Simulation summary

compound	symmetry	system	method	remark	result	experimental value
Ag4Bi3InS8	R-3m	-	r²SCAN + SOC	The undoped crystal's own electrons and holes change the coefficient by 10 μV/K or more up to 10²⁰ per cm³ at 300 K, up to 10²¹ at 600 K and up to 10²¹ at 900 K, and the second set's often at heavier doping and lower temperature too. Those values hang on the overlap, and on giving electrons and holes the same relaxation time. r2SCAN can close a real gap. HSE06 gives these bands a gap of 0.06 eV	Seebeck coefficient along a at zero doping and T = 300 K 41 μV K⁻¹; Seebeck coefficient along a at zero doping and T = 600 K 49 μV K⁻¹; Seebeck coefficient along a at zero doping and T = 900 K 51 μV K⁻¹; Seebeck tensor component Scc at 300 K without doping 41 μV K⁻¹; Seebeck tensor component Scc at 600 K without doping 52 μV K⁻¹; Seebeck tensor component Scc at 900 K without doping 53 μV K⁻¹	-
LaSe (100)/MoP (10-11) interface	-	-	r²SCAN+rVV10	-	work of interfacial separation 2.42 J/m^2; shortest distance across the interface 2.70 angstrom; ΔΦ (LaSe relative to MoP) -2.08 eV	-
SrSmCuS3	Pnma	-	r²SCAN shifted to the HSE06 gap	-	refractive index at 589 nm for light polarized along a 2.61; refractive index nb at 589 nm 2.61; real part of the refractive index for E ∥ c at 589 nm 2.52	-
YTa2Fe2	I4/mmm	-	DFT-r2SCAN	-	mean Y Bader volume 15.3 Å3; mean Ta Bader volume 18.1 Å3; mean Fe Bader volume 19.0 Å3	-
β-Lu2Si2O7	-	-	SevenNet-0 (machine-learned potential)	-	V/N 12.7 Å^3/atom	volume 12.51 Å³/atom (293 K, diffraction)
ScInSb2S6	No. 160	under biaxial strain of +3% in the (0001) plane, other dimensions fixed	rVV10	-	strain energy 16.91 meV atom⁻¹; ⟨σ∥⟩ (tension positive) 3.564 GPa	-
La4CuN2	Cmcm	-	DFT-r2SCAN	-	magnitude of e²qQ/h at the N site 0.577 MHz; N NQR frequency ν_NQR (highest line) 0.464 MHz	-
RbPaOS2	P21/m	-	r²SCAN+rVV10	-	rubidium electric field gradient (Vzz) 3.05 ×10²¹ V/m²; asymmetry parameter of the electric field gradient at Rb 0.31; magnitude of e²qQ/h at the Rb site 9.86 MHz; Rb NQR frequency ν_NQR (highest line) 5.01 MHz; protactinium electric field gradient (Vzz) -16.3 ×10²¹ V/m²; asymmetry parameter of the electric field gradient at Pa 0.77	-
Sr2CdAs2	No. 36	at T = 300 K	r²SCAN+rVV10	-	κL 2.0 W/m·K; isotope-pure lattice thermal conductivity (LTC) 2.0 W/m·K; κph with boundary scattering for 100 nm grains 1.4 W/m·K; lattice component of thermal diffusivity 1.4 mm²/s; isochoric heat capacity per unit volume 1.41 MJ/(m³ K); mode-heat-capacity-weighted average anharmonic linewidth as a percentage of frequency 1.8	-
NiInO3	No. 63	-	r²SCAN+U	-	bulk modulus B 179 GPa	-
LiSbS2	No. 62	-	r²SCAN+D3(BJ)-ATM	-	effective mass of electrons 0.42 mₑ	-
Ba4TeSe3	No. 47	at T = 300 K	r²SCAN+rVV10	-	single-grain lattice thermal conductivity κl (a axis, 100 nm grain) 3.3 W/m·K; lattice thermal conductivity along the b axis within a single 100 nm grain 3.2 W/m·K; grain-interior phonon thermal conductivity parallel to c at 100 nm grain size 2.9 W/m·K	-
1T-PtS2	No. 164	-	DFT-r2SCAN	-	Fröhlich binding energy for holes 3 meV; Fröhlich binding energy for electrons 2 meV	-
Ir3PtPd	No. 160	at p = 2.5 GPa	BLYP	-	calculated VBM–CBM gap 0.00 eV	-
Fe3Pd12Ga	P4/mmm	-	DFT-r2SCAN	-	net magnetization 0.84 μ_B/atom	-
Hf4FeCo3	No. 139	-	DFT-r2SCAN	-	worst-axis resistivity scaling figure of merit ρ0 × λ 15.9 ×10⁻¹⁶ Ω m²; transport spin polarization 64 %	-
Ca3Pt2Au	No. 65	-	DFT-r2SCAN	metallic, and in good metals electrons carry most of the heat	B/G ratio 2.24; longitudinal sound velocity 3.51 km/s; transverse sound velocity 1.86 km/s; average sound speed v_avg 2.07 km/s; T_Debye 221 K; κL,min 0.52 W/m·K	-
NdBi2O4Cl	P4/mmm	at 300 K	DFT-r2SCAN	-	phonon frequency below which 50% of the heat is carried 62 cm⁻¹; phonon frequency below which 90% of the heat is carried 290 cm⁻¹	-
Rb2TeS2	Cmc21	-	r²SCAN+rVV10	-	ΔE(VB1–VB2) 0.24 eV	-
TaWIr10	C2/m	-	vdW-DF-C09	-	calculated VBM–CBM gap 0.00 eV	-
La2AgGa10	No. 139	-	DFT-r2SCAN	-	wavelength of the dip in R(λ) 540 nm; reflectance at the local minimum of the reflection spectrum 62 %	-
Sr2ZnBiN	No. 11	at T = 300 K	r²SCAN+rVV10	-	median free path ℓ of the phonons that carry heat 35 nm; κ-weighted median phonon speed 2.0 km/s; median phonon scattering time for heat-carrying modes 16 ps	-
YbPdAl	No. 62	-	DFT-r2SCAN	-	colour parameter L* 82; redness (a*) 0.00; yellowness (b*) 3; metric chroma C*ab 3	-
Li2SiS3	Imm2	-	DFT (LDA)	-	V/N 18.2 Å^3/atom	-
LaMg3 (100)/SrMoO4 (001) interface	-	-	r²SCAN+rVV10	this method failed a lab check: work of separation	work of interfacial separation 1.05 J/m^2	-
Ca2MnN3	No. 15	-	DFT-r2SCAN	-	largest phonon frequency in the Brillouin zone 961 cm⁻¹; highest zone-center longitudinal optical phonon frequency 961 cm⁻¹; average phonon wavenumber 352 cm⁻¹; Debye temperature θD from the average phonon frequency 675 K; largest gap in the vibrational density of states (VDOS) 170 cm⁻¹; zero-point energy correction 65.4 meV atom⁻¹	-
Fe2Co	P-3m1	-	DFT-r2SCAN	-	interband part of Im ε(ω) at a photon energy of 0.5 eV 24; interband part of Im ε(ω) at a photon energy of 0.75 eV 35; interband part of Im ε(ω) at a photon energy of 1 eV 28; interband part of Im ε(ω) at a photon energy of 1.25 eV 23; interband part of Im ε(ω) at a photon energy of 1.5 eV 22; interband part of Im ε(ω) at a photon energy of 2 eV 20	-
Ti2W	No. 139	(001) plane strained biaxially by -3%	EAM (force field)	doubtful: it relaxed to a cell whose proportions differ from the given one's by over 8%; without LO-TO splitting	maximum zone-center phonon frequency (no LO-TO splitting) 252 cm⁻¹	-
UNp2F11	No. 72	-	r²SCAN+U	-	average net Bader charge per U atom 2.96 e; average net Bader charge per Np atom 2.68 e; average net Bader charge per F atom -0.76 e	-
filled skutterudite LaOs4Sb12	-	121Sb Mössbauer spectrum	DFT-r2SCAN	-	δIS (Sb, rel. to InSb) 0.08 mm/s; Sb quadrupole interaction eQV_zz 8.84 mm/s; antimony electric field gradient (Vzz) -20.2 ×10²¹ V/m²; asymmetry parameter of the electric field gradient at Sb 0.41	-
NdAuIn	P-62m	-	DFT-r2SCAN	-	phonon energy at which the cumulative resistivity at 77 K reaches 50% of its total 8.0 meV	-
CaNi2O4 (301)	No. 62	-	DFT-r2SCAN	-	vacuum work function 5.20 eV	-